Calculated properties

Compound & Space group & Case & Theory & Remark & Result & observed \\
\hline
NaNO2 & Imm2 & - & DFT-HSE06 & - & calculated least direct gap 4.58 eV; calculated band gap with spin-orbit coupling 4.40 eV & optical gap 3.22 eV (77 K, optical absorption onset), optical gap 3.14 eV (293.15 K, optical absorption edge) \\
Ca5Al6O14 (pentacalcium trialuminate) & No. 36 & - & DFT-HSE06 & - & calculated least direct gap 6.00 eV & - \\
cooperite (platinum(II) sulfide) & - & - & DFT-HSE06 & - & calculated least direct gap 1.76 eV; calculated band gap with spin-orbit coupling 1.48 eV & band gap 0.64 eV (tetragonal, B17, polycrystal, thermal gap, p-type), optical gap 0.8 eV (298 K) \\
C6H10N4 & No. 14 & - & DFT-HSE06 & - & calculated least direct gap 3.88 eV; calculated band gap with spin-orbit coupling 3.80 eV & - \\
PaTl2SbO6 & No. 225 & - & DFT-r2SCAN & - & calculated least direct gap 2.03 eV; calculated band gap with spin-orbit coupling 1.94 eV & - \\
chalcopyrite copper gallium telluride & No. 122 & - & DFT (LDA) & - & calculated least direct gap 0.39 eV & band gap 1.18 eV (chalcopyrite) \\
InYBa2Se5 & No. 36 & - & DFT-PBEsol & - & calculated least direct gap 1.06 eV & band gap 2.31 eV (powder, diffuse reflectance) \\
IrSc2O6 & No. 162 & - & r2SCANh & - & calculated least direct gap 1.03 eV; density 6.29 g/cm³; energy above competing phases 173 meV/atom & - \\
LuBO3 (lutetium borate) & No. 74 & - & PBE0 & - & calculated least direct gap 5.23 eV; density 6.97 g/cm³; energy above competing phases 401 meV/atom & LuBO3 (phase not stated): density 6.9 g/cm³ \\
VNpNa2O6 & No. 12 & - & DFT-HSE06 & - & calculated least direct gap 2.73 eV & - \\
CsPaV2O7 & P4/mmm & - & DFT-HSE06 & - & calculated least direct gap 2.19 eV; calculated band gap with spin-orbit coupling 2.09 eV & - \\
Pb2RbCl5 & No. 14 & - & HSE06+D3 & - & calculated least direct gap 4.74 eV & band gap 4.83 eV (monoclinic) \\
ScAgS2 & No. 164 & - & DFT-HSE06 & - & calculated least direct gap 2.34 eV; calculated band gap with spin-orbit coupling 1.91 eV & - \\
Ru2Hf2La3SrO12 & No. 1 & - & DFT-r2SCAN & - & calculated least direct gap 0.10 eV & - \\
C10H5ClO3 & No. 2 & - & DFT-HSE06 & - & calculated least direct gap 3.69 eV; calculated band gap with spin-orbit coupling 3.65 eV & - \\
Rb2YbCuCl6 & Fm-3m & - & DFT-HSE06 & - & calculated least direct gap 1.28 eV & - \\
PdPrI & No. 164 & - & DFT-HSE06 & 4f levels left out & calculated least direct gap 0.88 eV; calculated band gap with spin-orbit coupling 0.74 eV; calculated least direct gap with spin-orbit coupling 0.88 eV & - \\
Ta4Cu2O11 & No. 5 & - & r2SCAN+U & - & calculated least direct gap 2.29 eV & - \\
Hg2CaRb2Se4 & No. 12 & - & DFT-HSE06 & - & calculated least direct gap 1.76 eV; calculated band gap with spin-orbit coupling 1.63 eV; calculated least direct gap with spin-orbit coupling 1.63 eV & - \\
PbKRbS2 & No. 12 & - & r2SCAN+rVV10 & - & calculated least direct gap 1.52 eV; calculated band gap with spin-orbit coupling 1.19 eV & - \\
NdAsTe & No. 62 & - & r2SCANh & 4f levels left out & calculated least direct gap 0.57 eV; calculated band gap with spin-orbit coupling 0.51 eV & - \\
rock-salt SrO & Fm-3m & on the r2SCAN structure & B3LYP & - & calculated least direct gap 5.31 eV & smallest direct gap 5.79 eV (NaCl type, single crystal, 2 K, direct gap at X point) \\
α-potassium bifluoride & No. 140 & - & r2SCAN0 & - & calculated least direct gap 10.65 eV & - \\
CsLiRuF6 & P312 & - & DFT-HSE06 & - & calculated least direct gap 2.57 eV & - \\
ThRbSe2F & No. 11 & - & r2SCAN+rVV10 & - & calculated least direct gap 2.98 eV; calculated band gap with spin-orbit coupling 2.90 eV & - \\
AlAuS2 & No. 194 & - & DFT-HSE06 & - & calculated least direct gap 2.72 eV; calculated band gap with spin-orbit coupling 2.37 eV; calculated least direct gap with spin-orbit coupling 2.54 eV & - \\
Tl3AtF2 & No. 11 & - & DFT-HSE06 & - & calculated least direct gap 2.97 eV; calculated band gap with spin-orbit coupling 2.02 eV; calculated least direct gap with spin-orbit coupling 2.07 eV & - \\
V4HfPa4Si3O28 & No. 146 & - & DFT-HSE06 & - & calculated least direct gap 4.53 eV & - \\
ordered Hf0.5Ti0.5NiSn & No. 6 & - & DFT-HSE06 & - & calculated least direct gap 0.53 eV; calculated band gap with spin-orbit coupling 0.51 eV; calculated least direct gap with spin-orbit coupling 0.51 eV & - \\
EuScB2O6 & No. 148 & - & DFT-HSE06 & - & calculated least direct gap 3.03 eV & - \\
TiCu2Fr2Te4 & No. 21 & - & r2SCAN+rVV10 & - & calculated least direct gap 1.49 eV; calculated band gap with spin-orbit coupling 1.14 eV; calculated least direct gap with spin-orbit coupling 1.47 eV & - \\
SnBa4I4 & No. 12 & - & r2SCAN+rVV10 & - & calculated least direct gap 0.39 eV; calculated band gap with spin-orbit coupling 0.30 eV & - \\